Computed values

Compound & Symmetry & System & Functional & Coefficient of the T-linear term in the electronic heat capacity [mJ/(mol K²)] & experimental value \\
\hline
MnGa4 & Im-3m & at 4 GPa & PBEsol+DMFT & 17.460 & MnGa4 (Im-3m): Sommerfeld coefficient 9.15 mJ/(mol K²) (at low temperatures, by relaxation calorimetry, on several crystals glued together) \\
TiTaWAl & P4mm & - & PBEsol+DMFT & 6.408 & - \\
VP4(001) & C2/m & 4.9 Å film & PBEsol+DMFT & 9.625 & - \\
NbPtSe3Te & Cm & - & PBEsol+DMFT & 8.490 & - \\